LaY8 (space group Fmm2); DFT (r2SCAN); plasma frequency: 2.12 eV; rms Fermi velocity: 2.40 ×10⁵ m/s; resistivity times mean free path: 29.2 ×10⁻¹⁶ Ω m²; lowest plasma frequency: 1.58 eV; highest plasma frequency: 2.62 eV; resistivity times mean free path along best axis: 19.7 ×10⁻¹⁶ Ω m²
thallium indium sulfide (space group C2/c); r2SCAN+rVV10; energy of formation: -0.68 eV per atom
cubic BaF2 (space group Fm-3m), -0.8% biaxial strain in the (110) plane; PET-OMat-S (machine-learned potential) (remark: without LO-TO splitting); top optical phonon: 242 cm⁻¹ [lab value: unstrained BaF2 (fluorite, Fm-3m): highest zone-centre phonon = 240.9 cm⁻¹ (single crystal, 300 K, Raman spectroscopy)]
V2NiCu (space group P4/mmm); DFT (r2SCAN); interband ε2 (3 eV): 22; interband ε2 (5 eV): 8.9
K₂TlZn₂F₇ (space group I4/mmm); DFT (r2SCAN); nearest neighbours (Zn–F): 2.00 Å; nearest neighbours (K–F): 2.61 Å; nearest neighbours (Tl–F): 2.89 Å
Fe4CoGe (space group P4/mmm), (001) surface; DFT-PBEsol; surface energy: 1.96 J/m²
TiMnB₄ (space group P6/mmm); DFT (r2SCAN); bulk modulus: 235 GPa
InAlSe₃ (space group Cc); rev-vdW-DF2 (remark: doubtful: it includes the strain energy of another functional's geometry); energy of formation: -0.67 eV per atom
Cs₂MnH₆ (space group P6₃mc); DFT (r2SCAN); net moment: 0.33 μB per atom
scandium monosilicate (space group I4₁/amd), calculated at 600 K; DFT (r2SCAN); median speed (heat carriers along the best direction): 3.4 km/s; median lifetime (heat carriers along the best direction): 1.4 ps
AuIrS₂ (space group R3̄m), calculated at 300 K; DFT (r2SCAN); median free path (heat carriers): 140 nm; median speed (heat carriers): 2.5 km/s; median lifetime (heat carriers): 54 ps
palladous sulfate (space group C2/c); DFT (r2SCAN); field gradient Vzz (S): 0.46 ×10²¹ V/m²; field gradient's asymmetry (S): 0.87; quadrupole coupling size (S): 0.771 MHz; highest NQR line (S): 0.432 MHz
La₂CoF₈ (space group C2/m); r2SCAN+U; energy of formation: -3.86 eV per atom
NaSbOCl₄ (space group C2/m); rVV10 (remark: without LO-TO splitting); top optical phonon: 729 cm⁻¹
C₁₂H₁₄HgN₆S₂ (space group P1̄); r2SCAN+rVV10; electrons per atom (filled shells, Hg 5d): 9.9; band centre from the valence band top (filled shells, Hg 5d): -6.58 eV; electrons per atom (filled shells, C 2p): 2.6; band centre from the valence band top (filled shells, C 2p): -5.38 eV; electrons per atom (filled shells, N 2p): 3.6; band centre from the valence band top (filled shells, N 2p): -5.04 eV
Ag₃InGa₂Se₆ (space group I4̄), (103) slab, outermost layer 3 Se, subsurface In₂Ga, from the bulk band edges; r2SCAN+rVV10; surface ionization energy: 5.68 eV
Ca3PdSn3Ge2 (space group P-62m); hybrid DFT (HSE06); calculated band gap: 0.00 eV
CsMgZn3As2P (space group Pmm2); r2SCAN shifted to the HSE06 gap; refractive index at long wavelengths: 2.94; electronic permittivity: 8.62; refractive index at 589 nm: 3.36; birefringence at long wavelengths: 0.108; birefringence at 589 nm: 0.229; onset of direct absorption at 1 per μm: 1.99 eV
tetragonal barium metatitanate (space group P4mm); DFT (r2SCAN); quadrupole coupling size (Ti): 11.2 MHz; highest NQR line (Ti): 2.40 MHz
Ti₂Co₄AlCu (space group P4/mmm), at 10 gigapascals; hybrid DFT (HSE06); density of states within about 0.4 eV of the Fermi level: 0.178 states/eV per atom
Ag₅SbS₆ (space group C2/m); DFT (r2SCAN); states at the Fermi level per eV per atom of its element (Ag 4d): 0.27; states at the Fermi level per eV per atom of its element (Sb 5s): 0.070; states at the Fermi level per eV per atom of its element (Sb 5p): 0.045; states at the Fermi level per eV per atom of its element (S 3p): 0.59
Ti2W2C3 (space group C2/m); DFT (r2SCAN); electrons per atom (filled shells, Ti 3d): 2.8; band centre from the Fermi level (filled shells, Ti 3d): -3.38 eV; electrons per atom (filled shells, W 5d): 4.8; band centre from the Fermi level (filled shells, W 5d): -3.77 eV; electrons per atom (filled shells, C 2p): 3.3; band centre from the Fermi level (filled shells, C 2p): -4.71 eV
Ta2PtS6 (space group C2/m); r2SCAN+rVV10; elastic constant (C46): -3.7 GPa
strontium hexafluorogermanate (space group Fm3̄m), n-type carriers; r2SCAN+SOC; Seebeck coefficient at 600 K (doping 1e+18 per cm³): -526 μV/K; Seebeck coefficient at 600 K (doping 1e+19 per cm³): -330 μV/K; Seebeck coefficient at 600 K (doping 1e+20 per cm³): -149 μV/K
Ba₃Ag₄Ge₂ (space group C2/m); DFT (r2SCAN); elastic constant (C46): 0.6 GPa
MgZr₅Co₆ (space group Immm); DFT (r2SCAN); volume: 16.1 Å³ per atom
Mg₃P₂O₈(011) on a ZnO(112̄0) substrate; r2SCAN+rVV10; work of separation: 0.776 J/m²; shortest distance across: 2.00 Å; interface dipole: 0.604 eV
In2Ga3As5 (space group Imm2), +2% biaxial strain in the (001) plane; GFN1-xTB (tight binding); volume: 25.0 Å³ per atom
monoclinic gallium sesquioxide, without spin polarization; DFT (r2SCAN); energy of formation: -2.09 eV per atom [lab value: Ga2O3 (monoclinic, C2/m): formation enthalpy = -1089.1 kJ/mol (298 K)]
NdSe(100) deposited on Si(100); r2SCAN+rVV10 with HSE06 band edges (remark: this method failed a lab check: a barrier's change between two metals on one substrate; 4f levels left out); electron barrier: 0.93 eV; hole barrier: 0.19 eV
Sr6YSc(BO3)6 (space group R-3); DFT (r2SCAN); energy above hull: 0.0 meV/atom; cohesive energy: 6.54 eV/atom; density: 4.19 g/cm³
MgFeGaO4 (space group P4122); DFT (r2SCAN) (remark: without LO-TO splitting); top optical phonon: 719 cm⁻¹